Crystal & Space group & Case & Theory & Remark & Result & expt. \\
\hline
Mg$_{2}$Ni & #140 & - & DFT (r2SCAN) & - & bulk modulus B$_{0}$ 68 GPa & - \\
Cu2ScInO4 & P-3m1 & - & DFT (r2SCAN) & - & root-mean-square displacement of oxygen along the c axis at 298 K 0.071 Å; u$_{rms}$,⊥c(O, 298 K) 0.082 Å & - \\
InAlS$_{2}$ & #15 & electrons & HSE06 with spin–orbit coupling & - & thermopower S with 1e+18 carriers/cm³ at 600 K -424 μV/K; thermopower S with 1e+19 carriers/cm³ at 600 K -233 μV/K; thermopower S with 1e+20 carriers/cm³ at 600 K -87 μV/K & - \\
HfV3B8 & P6/mmm & - & DFT (r2SCAN) & - & average volume per atom 8 Å3/atom & - \\
Hf$_{3}$ZrAg$_{2}$ & #99 & - & DFT (r2SCAN) & - & mean imaginary part of the interband dielectric function from 800 to 2500 nm 32 & - \\
Sc$_{6}$C$_{2}$AsSe$_{3}$ & #12 & - & DFT (r2SCAN) & - & D(E$_{F}$) 0.22 per eV per atom & - \\
C4H4CuO6 & P21212 & - & r2SCAN+rVV10 & - & b-axis hole effective mass 5.4 m_0; hole effective mass along a 7.5 m_0; hole eff. mass (c direction) 25 m_0 & - \\
Sn(100)/anatase-type TiO$_{2}$(001) & - & - & r2SCAN+rVV10 with HSE06 band edges & - & electron barrier height 0.0303 eV & - \\
VNiSi & #74 & - & HISS & - & average volume per atom 11 Å3/atom & - \\
Nb$_{2}$Ni$_{2}$GeSi & #26 & - & DFT (r2SCAN) & metallic, and in good metals electrons carry most of the heat & B/G ratio 2.33; longitudinal speed of sound 6.41 km/s; transverse acoustic velocity 3.35 km/s; Debye-averaged speed of sound 3.74 km/s; Debye temperature θ$_{D}$ 465 K; minimum lattice thermal conductivity 1.3 W/m-K & - \\
BaAgSbO$_{4}$ & #112 & - & DFT (r2SCAN) & - & average volume per atom 23 Å3/atom & - \\
La2AgN & Cmcm & (041) surface & DFT (r2SCAN) & - & surface formation energy 0.9 J/m2 & - \\
MnCoSb$_{2}$ & #51 & - & DFT (r2SCAN) & - & largest magnetic moment from the spin density integrated over an atomic sphere 3.65 μ_B; avg. spin splitting (VBM − 1 eV to VBM) 0.065 eV; average spin splitting in the lowest 1 eV of unoccupied states 0.11 eV; energy by which the best altermagnetic configuration is favored over the best non-altermagnetic one 16 meV per magnetic atom & - \\
PuP4O12 & C2/m & - & r2SCAN+U & - & formation energy from the elements -2.6 eV atom⁻¹ & - \\
HfTaN & #31 & - & DFT (r2SCAN) & - & electron-phonon coupling parameter 0.185; mean free path l$_{e}$ of conduction electrons at 300 K 13.99 nm & - \\
Sr$_{2}$Pt$_{3}$AgAl$_{4}$ & #115 & - & DFT (r2SCAN) & - & computed electronic band gap E$_{g}$ with SOC included 0.00 eV & - \\
L12-ordered Ni$_{3}$Co & - & - & hybrid DFT (HSE06) & - & lowest optical phonon frequency at Γ (imaginary shown as negative) 197.6 cm^-1 & - \\
Ag$_{3}$TcBr$_{2}$F$_{6}$ & #12 & - & DFT (r2SCAN) & - & electron occupation of the 2p subshell per fluorine atom 5.6; mean energy of the filled fluorine 2p states measured from the Fermi level -4.50 eV & - \\
RbTaOIBr$_{3}$ & #1 & - & HSE06+D3(BJ) & - & formation energy from the elements -1.8 eV atom⁻¹ & - \\
Ge(110) contacted by Sn & - & - & DFT (r2SCAN) & - & specific interfacial energy 0.453 J/m2 & - \\
Hf$_{4}$SiC$_{2}$As & #187 & - & DFT (r2SCAN) & - & d$_{NN}$(Hf–C) 2.30 Å; d$_{NN}$(Hf–As) 2.71 Å; d$_{NN}$(Hf–Si) 2.81 Å & - \\
MnTeSe & #216 & - & DFT (r2SCAN) & - & largest magnetic moment from the spin density integrated over an atomic sphere 3.40 μ_B; energy by which the best altermagnetic configuration is favored over the best non-altermagnetic one -51 meV per magnetic atom & - \\
Sc$_{3}$Au$_{2}$Zn & #123 & - & DFT (r2SCAN) & - & density of states at the Fermi level with spin-orbit coupling 0.63 per eV per atom & - \\
LaPdSbO$_{6}$ & #149 & antisite Pd on the La sublattice ($\mathrm{Pd_{La}}$) & r2SCAN with HSE06 band edges & - & emission FWHM at 300 K for electron capture in charge state 0 0.40 eV & - \\
CaLaB$_{12}$ & #225 & - & DFT (r2SCAN) & - & B–B nearest-neighbor distance 1.66 Å; d$_{NN}$(Ca–B) 3.05 Å; d$_{NN}$(La–B) 3.05 Å & - \\
ZnTe & F-43m & +3% shear strain between [001] and [110] & r2SCAN+D3(BJ)-ATM & without LO-TO splitting & highest optical phonon frequency at Γ 183 cm^-1 & unstrained ZnTe (zinc blende, F-43m): highest zone-centre phonon 177 cm⁻¹ (single crystal, 300 K, off-resonance Raman) \\
La$_{5}$PdAu$_{2}$ & #55 & - & DFT (r2SCAN) & - & d$_{NN}$(La–Pd) 2.89 Å; d$_{NN}$(La–Au) 3.12 Å & - \\
Fm$\bar{3}$m AgCl(111) on P6$_{3}$/mmc BN(0001) & - & - & r2SCAN+rVV10 & - & work of separation per unit area 0.311 J/m2; minimum atom–atom distance between film and substrate 2.95 Å; interface dipole Δ 0.896 eV & - \\
Zr5CN4 & R-3m & - & DFT (r2SCAN) & - & unscreened free-electron (Drude) plasma energy 7.13 eV; minimum principal-axis bare plasma energy ħω_p,min 6.56 eV; lowest-energy plasmon 15.18 eV; plasmonic figure of merit −ε′/ε″ at 633 nm 5.8; total solar absorptance of an opaque surface 22 %; visible light transmittance of a 10 nm film 75 % & - \\
SrMg11Pd & C2/m & - & DFT (r2SCAN) & - & bulk modulus B$_{0}$ 41 GPa & - \\
La3SbI3 & I4132 & - & r2SCAN+rVV10 & - & d$_{NN}$(La–Sb) 3.10 Å; d$_{NN}$(La–I) 3.33 Å & - \\
KGdMnS$_{3}$ & #63 & - & r2SCAN+rVV10 & - & magnetic moment per atom 0.0 μB/atom & - \\